| Compound | Symmetry | System | Method | Remark | Result | observed |
|---|---|---|---|---|---|---|
| 1T-HfS2 | P-3m1 | sheet, 3 layers | MACE-MPA-0+D3(BJ) (machine-learned potential) | - | cleaving energy 0.37 J/m² | - |
| H4 Mn2 Y1 | I4₁/a | - | r²SCAN | - | crystal density 4.92 g/cm^3; cohesive energy Ec 3.13 eV/atom; electronic DOS g(EF) 0.26 per eV per atom | - |
| Ge2 Pb1 S4 | Ama2 | - | r2SCAN+rVV10 | - | crystal density 4.74 g/cm^3; energy relative to competing phases 60 meV/atom; cohesive energy Ec 3.78 eV/atom | - |
| rhombohedral CrCl3 | R-3 | - | r²SCAN | the magnetic order is undecided | maximum on-site magnetic moment 2.71 μB; magnetisation μ0M 0.37 T; FM stabilisation energy against the most favourable competing order 0.0 meV per magnetic atom | ordered moment 2.86 μB (single crystal, for Cr, 5.5 K, single-crystal neutron diffraction), saturation magnetisation 0.39 T (BiI3 type) |